Compound, Symmetry, System, experiment, Theory, Remark, Result
tetragonal Sc₅AuGa₂, I4/mcm, -, -, r²SCAN, -, width of the hyperbolic frequency range 0.00 eV; mean interband ε″ (800–2500 nm) 42
SrCoGe2O6, C2/c, -, -, r²SCAN, -, volume per atom 12.6 Å^3/atom
hexagonal Pb₅V₃O₁₂F, P6₃/m, -, -, r2SCAN + SOC, -, VB spin splitting 0.00 meV; coefficient α of the SOC-induced valence-band spin splitting 0.00 eV Å; CB spin splitting 0.00 meV; spin-splitting parameter α of the conduction band 0.00 eV Å
tetragonal Ti₄Fe₅Al, P4/mmm, "(110)-oriented surface, 6.2-Å-thick slab", -, r²SCAN, doubtful, work function φ 4.54 eV
Dy4Te3S4, C2/m, -, -, r2SCAN+D4, -, volume per atom 27.4 Å^3/atom
C11H14N2O4S, P21, -, -, r2SCAN+rVV10, -, V_zz(S) 4.71 ×10²¹ V/m²; asymmetry parameter η of the S EFG tensor 0.54; absolute value of the nuclear quadrupole coupling constant of sulfur 7.91 MHz; highest nuclear quadrupole resonance frequency of sulfur 4.14 MHz
monoclinic Pd₃InSn₂, P2₁/m, -, -, r²SCAN, -, λ at the reflectance dip 520 nm; minimum reflectance of the dip 54 %
trigonal GeO₂(101̄0) on top of ZnCr₂O₄(111), -, -, -, r2SCAN+rVV10 with HSE06 band edges, -, valence band offset E_v(GeO₂) − E_v(ZnCr₂O₄) -3.28 eV; conduction band offset E_c(GeO₂) − E_c(ZnCr₂O₄) -2.10 eV
cubic TiPtSi, F4̄3m, -, -, HSE06, -, calculated direct gap E_g^dir 2.65 eV; calculated E_gap with SO coupling 1.55 eV; calculated minimum vertical band gap in the presence of SOC 2.59 eV
tetragonal SrAtF, P4/nmm, -, -, r2SCAN+rVV10, -, average QTAIM atomic volume of Sr 18.2 Å3; average QTAIM atomic volume of At 51.8 Å3; average QTAIM atomic volume of F 14.4 Å3
monoclinic CrTa₂O₆, P2₁/c, -, -, r2SCAN+U, -, E_hull 22 meV atom⁻¹; calculated density 8.10 g/cm^3; ΔE_f with SOC -2.909 eV per atom
tetragonal Mg₃Ga₁₂Sn, P4/mmm, -, -, r²SCAN, -, unscreened Drude plasma frequency ħω_p 8.32 eV; lowest of the three principal unscreened plasma energies 7.66 eV; lowest bulk plasmon energy 13.63 eV; plasmonic quality factor −ε_1/ε_2 at 633 nm 2.4; fraction of incident sunlight absorbed by an opaque specimen 10 %; T_lum (film thickness 10 nm) 10 %
2D heterostructure ZrNBr/In2Se3-oct, -, -, -, HSE06 with r2SCAN's spin-orbit shift, -, calculated band gap of In₂Se₃-oct 1.50 eV; calculated band gap of ZrNBr 2.58 eV
cubic LaAlO₃, Pm3̄m, -, "LaAlO3 (R-3c): bulk modulus = 195.8 GPa (average of Carpenter et al.'s measured elastic constants); LaAlO3 (rhombohedral perovskite, R-3c): density = 6.51 g/cm³", r²SCAN, -, shear modulus G 144 GPa; elastic modulus (E) 352 GPa; Poisson's coefficient ν 0.22; calculated density 6.54 g/cm^3; inverse volume compressibility 212 GPa; universal anisotropy factor A_U 0.20
alpha-FeSi₂, -, "(101)-oriented surface, 4.8-Å-thick slab", -, HSE06, doubtful: it includes the strain energy of another functional's geometry, E_surf 1.70 J/m²
tetragonal MoPd₃Pt₁₂, P4/mmm, -, -, r²SCAN, -, heat of formation -0.11 eV per atom
orthorhombic RbYZnS₃, Cmcm, -, -, r2SCAN+rVV10, -, E_hull 8 meV atom⁻¹; atomisation energy per atom 4.45 eV per atom; calculated density 3.69 g/cm^3
rhombohedral Rb₂Pd₂Hg, R3̄m, -, -, r2SCAN+rVV10, -, L* 67; CIELAB a* -2; yellowness (b*) 4; CIELAB chroma C* 4
orthorhombic Ba₄Ir, Cmmm, -, -, r2SCAN+rVV10, -, shortest Ba–Ir distance 2.94 Å
monoclinic ZrTi₂TaN₄, P2/m, -, -, HSE06, -, electronic density of states near the Fermi level (within about 0.4 eV) 0.338 states/eV per atom
orthorhombic Y₆Mg₅Ga, Cmmm, -, -, r²SCAN, "metallic, and in good metals electrons carry most of the heat", B/G 1.61; longitudinal sound velocity 4.80 km s⁻¹; shear wave velocity 2.80 km s⁻¹; average sound velocity 3.10 km s⁻¹; Debye temperature θ_D 309 K; minimum lattice thermal conductivity κ_min 0.65 W/m·K
monoclinic Y₃Au₂In₄, C2/m, -, -, r²SCAN, -, Re ε_r at 633 nm wavelength 0.97; ε″(633 nm) 19
tetragonal Ba₂GeSb₄S₁₀, P4₂/mbc, -, Ba2GeSb4S10 (tetragonal): density = 4.395 g/cm³ (calculated from X-ray cell), r2SCAN+rVV10, -, E_hull 0.0 meV atom⁻¹; atomisation energy per atom 3.88 eV per atom; calculated density 4.36 g/cm^3; ΔE_f with SOC -0.910 eV per atom
Cs3BiO3, P213, -, -, r2SCAN + SOC, -, VB spin splitting 0.00 meV; CB spin splitting 0.00 meV
TiZn2Si, P4/mmm, -, -, r²SCAN, -, unscreened Drude plasma frequency ħω_p 5.23 eV; lowest of the three principal unscreened plasma energies 4.49 eV; lowest bulk plasmon energy 16.34 eV; fraction of incident sunlight absorbed by an opaque specimen 47 %; T_lum (film thickness 10 nm) 21 %; width of the hyperbolic frequency range 0.00 eV
rhodonite (MnSiO3), P-1, at 600 K, -, r2SCAN+U, -, phononic part of the thermal conductivity 1.6 W/m·K; isotopically pure lattice thermal conductivity 1.6 W/m·K; phonon thermal conductivity for a grain size of 100 nm 1.5 W/m·K; phonon thermal diffusivity D_ph 0.51 mm²/s; isochoric heat capacity Cv 3.13 MJ/(m³ K); mode-heat-capacity-weighted average anharmonic linewidth as a percentage of frequency 6.1
triclinic C₈H₆O₂N₂S₄, P1̄, -, -, r2SCAN+rVV10, -, C-projected ⟨ω_ph⟩ 838 cm^-1; H-projected ⟨ω_ph⟩ 1660 cm^-1; O-projected ⟨ω_ph⟩ 488 cm^-1; N-projected ⟨ω_ph⟩ 800 cm^-1; S-projected ⟨ω_ph⟩ 287 cm^-1
orthorhombic LaS₂, Pnma, "(201)-oriented surface, outermost layer S, subsurface S and 2 S, from the bulk band edges", -, HSE06, -, surface ionization energy 5.06 eV
CuInTe₂(110) on top of In₅Cl₉(011̄2), -, -, -, r2SCAN+rVV10 with HSE06 band edges, -, valence band offset E_v(CuInTe₂) − E_v(In₅Cl₉) 2.72 eV; conduction band offset E_c(CuInTe₂) − E_c(In₅Cl₉) -0.128 eV
cubic Sc₆In₂N, Fm3̄m, "(111)-oriented surface, 5.1-Å-thick slab", -, r2SCAN+SOC, doubtful: it includes the strain energy of another functional's geometry, E_surf 1.31 J/m²
monoclinic MgSc₂F₈, C2/m, -, -, r²SCAN, -, shear modulus G 47.1 GPa; elastic modulus (E) 119 GPa; Poisson's coefficient ν 0.27; calculated density 3.41 g/cm^3; inverse volume compressibility 73.1 GPa; universal anisotropy factor A_U 2.7
Hf₅Si₃(0001) with a Cr₂AlC(0001) overlayer, -, -, -, r2SCAN+rVV10, -, W_sep 4.61 J/m²; shortest film–substrate distance 2.46 Å; work function of Cr₂AlC minus that of Hf₅Si₃ 0.37 eV